{"compound": "BaNiS2", "space_group": "P4/nmm", "system": "double counting: fixed, kelvin: 600", "measured": "BaNiS2 (P4/nmm): Sommerfeld coefficient 2.148 mJ/(mol K²) (below 8 K, by relaxation calorimetry, on single crystals)", "method": "PBEsol+DMFT at 600 K with a fixed double counting, paramagnetic", "paramagnetic DMFT band gap [eV]": 0.0, "ratio of the DMFT effective mass to the band mass": 1.6, "DMFT-calculated electronic heat capacity coefficient per f.u. [mJ/(mol K²)]": 7.7, "largest long-lived local moment of the paramagnet along a single axis from dynamical mean-field theory [Bohr magnetons]": 0.3, "maximum root-mean-square z component of the instantaneous local moment in DMFT [Bohr magnetons]": 1.11}
{"compound": "cubic SrMoO3", "space_group": "Pm-3m", "system": "j: 0.25, double counting: following, kelvin: 600", "measured": "SrMoO3 (Imma): Sommerfeld coefficient 7.9 mJ/(mol K²) (roughly, from the heat capacity, on single crystals)", "method": "PBEsol+DMFT at 600 K with J = 0.25 eV, paramagnetic", "paramagnetic DMFT band gap [eV]": 0.0, "ratio of the DMFT effective mass to the band mass": 1.3, "DMFT-calculated electronic heat capacity coefficient per f.u. [mJ/(mol K²)]": 6.7, "largest long-lived local moment of the paramagnet along a single axis from dynamical mean-field theory [Bohr magnetons]": 0.3, "maximum root-mean-square z component of the instantaneous local moment in DMFT [Bohr magnetons]": 1.63}
{"compound": "cobalt disulfide", "space_group": "Pa-3", "system": "u: 8.1, j: 0.5, double counting: fixed, kelvin: 600", "measured": "CoS2 (Pa-3): band gap 0 eV (a metal, no gap), Sommerfeld coefficient 25.8 mJ/(mol K²) (single crystal)", "method": "PBEsol+DMFT at 600 K with U = 8.1 eV, J = 0.5 eV and a fixed double counting, paramagnetic", "paramagnetic DMFT band gap [eV]": 0.0, "ratio of the DMFT effective mass to the band mass": 2.1, "DMFT-calculated electronic heat capacity coefficient per f.u. [mJ/(mol K²)]": 13.9, "largest long-lived local moment of the paramagnet along a single axis from dynamical mean-field theory [Bohr magnetons]": 0.6, "maximum root-mean-square z component of the instantaneous local moment in DMFT [Bohr magnetons]": 1.40}
{"compound": "B27 iron monoboride", "measured": "band gap 0 eV (a metal, no gap), Sommerfeld coefficient 10.33 mJ/(mol K²)", "method": "PBEsol+DMFT at 600 K with a fixed double counting, paramagnetic", "paramagnetic DMFT band gap [eV]": 0.0, "ratio of the DMFT effective mass to the band mass": 2.4, "DMFT-calculated electronic heat capacity coefficient per f.u. [mJ/(mol K²)]": 21.8, "instantaneous local moment from dynamical mean-field theory [Bohr magnetons]": 1.92, "local magnetic moment at long times in dynamical mean-field theory [Bohr magnetons]": 0.9}
{"compound": "LiV2O4", "space_group": "Fd-3m", "system": "u: 2.5, j: 0.3, double counting: following, kelvin: 600", "measured": "LiV2O4 (spinel, Fd-3m): Sommerfeld coefficient 420 mJ/(mol K²) (low-temperature heavy-fermion state)", "method": "PBEsol+DMFT at 600 K with U = 2.5 eV and J = 0.3 eV, paramagnetic", "paramagnetic DMFT band gap [eV]": 0.0, "ratio of the DMFT effective mass to the band mass": 2.0, "DMFT-calculated electronic heat capacity coefficient per f.u. [mJ/(mol K²)]": 60.7, "largest long-lived local moment of the paramagnet along a single axis from dynamical mean-field theory [Bohr magnetons]": 0.8, "maximum root-mean-square z component of the instantaneous local moment in DMFT [Bohr magnetons]": 1.61}
{"compound": "Ni2 Se2 Tl1", "space_group": "I4/mmm", "system": "double counting: fixed, kelvin: 600", "measured": "Ni2 Se2 Tl1 (I4/mmm): band gap 0 eV (metallic, no gap), Sommerfeld coefficient 40 mJ/(mol K²) (roughly, from the heat capacity, on a single crystal)", "method": "PBEsol+DMFT at 600 K with a fixed double counting, paramagnetic", "paramagnetic DMFT band gap [eV]": 0.0, "ratio of the DMFT effective mass to the band mass": 1.7, "DMFT-calculated electronic heat capacity coefficient per f.u. [mJ/(mol K²)]": 22.0, "largest long-lived local moment of the paramagnet along a single axis from dynamical mean-field theory [Bohr magnetons]": 0.3, "maximum root-mean-square z component of the instantaneous local moment in DMFT [Bohr magnetons]": 1.05}